scheelite-type KTcO4 (I41/a): theory against experiment

Heat capacity at 300 K: lab: 123.3 J/(mol K) (heat capacity, 298.15 K, low-temperature calorimetry) | calculated: GGA-PBEsol 121.9 J/(K mol KTcO4); PET-OMAD-S (machine-learned potential) 122.5 J/(K mol KTcO4)
Volume: lab: 16.99 Å³/atom (diffraction) | calculated: SevenNet-l3i5 (machine-learned potential) 18.33 Å³/atom; r²SCAN 16.83 Å³/atom; HSE 17.69 Å³/atom; r2SCAN+rVV10 16.22 Å³/atom; revPBE 20.04 Å³/atom; PET-OMAD-S (machine-learned potential) 16.85 Å³/atom; rSCAN 16.58 Å³/atom; SevenNet-0 (machine-learned potential) 18.29 Å³/atom; LDA 15.25 Å³/atom; PET-OMat-S (machine-learned potential) 18.07 Å³/atom; GGA-PBE 18.27 Å³/atom; MACE-MPA-0 (machine-learned potential) 18.81 Å³/atom; GGA-PBEsol 16.78 Å³/atom
Entropy at 300 K: lab: 164.78 J/(mol K) (standard entropy, 298 K) | calculated: PET-OMAD-S (machine-learned potential) 165.9 J/(K mol KTcO4); GGA-PBEsol 162.2 J/(K mol KTcO4)